formula	space group	system	theory	remark	result
orthorhombic Au₂BiCa₂	Cmmm	-	r2SCAN+rVV10	-	bulk modulus B0 57 GPa
CaMgTl2	Fm-3m	-	r2SCAN	-	unscreened free-carrier plasma energy ħω_p 5.41 eV; lowest bulk plasmon energy 10.60 eV; plasmonic quality factor −ε1/ε2 at 633 nm 3.5; αs (opaque sample) 17 %; T_vis of a 10 nm film 50 %; average imaginary part of the interband relative permittivity (800–2500 nm) 37
orthorhombic B₄CoSc	Pbam	-	r2SCAN	-	CIELAB lightness L* 71; CIELAB red-green coordinate a* 2; CIELAB b* (+ yellow, − blue) 0.00; C*ab 2
monoclinic FeFrI₃	C2/c	-	r2SCAN+U+rVV10	-	me* 4.80 m0
tetragonal Be₂STe	I4̄2d	-	r2SCAN shifted to the HSE06 gap	-	refractive index in the long-wavelength limit 2.48; clamped-ion dielectric permittivity ε(∞) 6.17; n(589 nm) 2.59; optical anisotropy Δn in the long-wavelength limit 0.010; birefringence Δn at 589 nm 0.013; Abbe number 19
rhombohedral As₂ScZr	R3̄m	-	r2SCAN	-	number of electrons in occupied 3d states per Sc atom 1.9; DOS-weighted average of E − EF over occupied Sc 3d states -3.09 eV; number of electrons in occupied 4d states per Zr atom 3.0; number of electrons in occupied 4s states per As atom 1.5; DOS-weighted average of E − EF over occupied As 4s states -11.62 eV; number of electrons in occupied 4p states per As atom 3.9
tetragonal IrNiRu	I4mm	lattice fixed to that of RuNiCu	HSE06	-	DOS near EF (about ±0.2 eV) 0.776 states/eV per atom; mean Fermi velocity ⟨vF⟩ 5.949 10⁵ m/s
orthorhombic ClO₄Y₃	Cmcm	-	an estimate of Ce³⁺'s light (PBEsol ΔSCF and a learned potential's force constants)	-	estimated Stokes shift of the Ce³⁺ emission 0.24 eV; estimated spectral width of each of the two luminescence bands of trivalent cerium at 300 K 202 meV
monoclinic AlCuFeO₄	P2₁	-	r2SCAN+U	-	computed minimum direct band gap 1.92 eV
cubic OSnTi₃	Pm3̄m	-	r2SCAN	-	mean Bader atomic volume of titanium 11.8 Å³; mean Bader atomic volume of tin 28.9 Å³; mean Bader atomic volume of oxygen 10.1 Å³
monoclinic Ag₂BaF₈Zr	P2/m	-	r2SCAN	-	linear pressure coefficient of Eg 3.0 meV/GPa; computed V(dE_g/dV) -0.10 eV; computed direct-gap volume deformation potential aV -0.14 eV; bulk modulus 34.5 GPa
perovskite zinc metagermanate	Pnma	P_Zn defect, 1 in every 8 substituted	HSE06	doubtful: it includes the strain energy of another functional's geometry	energy of substitution 3.69 eV
perovskite-type RbNbO3	Amm2	-	r2SCAN	-	magnitude of CQ(Nb) 52.9 MHz; highest nuclear quadrupole resonance frequency of niobium 8.57 MHz
Mg2MnTaO6	P1	-	r2SCAN+U	-	energy above the convex hull 44 meV per atom; density 5.95 g cm⁻³; formation energy E_f calculated with spin–orbit coupling (SOC) -2.851 eV/atom
amorphous Si₀.₅₂Y₀.₃₇Al₀.₁₁O₁.₇₆	-	-	r2SCAN+rVV10	a learned potential made the glass; this method failed its lab check; its conductivities tend to be low	AF thermal conductivity at 600 K 0.880 W/m-K
CaIrSiSn	Cmc21	at 2 GPa	r2SCAN+SOC	-	DOS near EF (about ±0.2 eV) 0.302 states/eV per atom
CsHSeO4	P21/c	-	r2SCAN	-	E_form -1.20 eV/atom
orthorhombic perovskite yttrium scandate	-	neutral V_Y defect, Y-rich	r2SCAN	-	unrelaxed defect formation energy 15.40 eV; total magnetic moment change ΔM 1 Bohr magnetons
rhombohedral O₁₂Sc₆W	R3̄	neutral V_W defect, W-rich	r2SCAN	-	unrelaxed defect formation energy 19.32 eV
orthorhombic NSc₂Sn	Immm	-	r2SCAN	-	V/N 19.9 Å³/atom
C22H28CuN2O10	P-1	-	r2SCAN+rVV10	-	energy above the convex hull 193 meV per atom; atomization energy per atom 4.77 eV/atom; density 1.62 g cm⁻³
tetragonal CeIN	P4/nmm	-	vdW-DF2	-	lowest zone-center optical phonon frequency (negative if imaginary) 48.36 cm⁻¹
tetragonal Cd₂SeTe	P4̄m2	-	r2SCAN	-	mean ε∞ 7.10; ⟨ε_static⟩ 10.4; mean polar phonon frequency 23 meV; mean energy of the phonon modes ⟨Eph⟩ 14 meV
rhombohedral Sb₃ScTe₆	R3̄m	(0001) facet, Te-terminated, with 3 Te beneath	r2SCAN+rVV10	-	cleavage energy Ecl 19.0 meV/Å²; direction-averaged surface stress (tensile positive) 0.1 N/m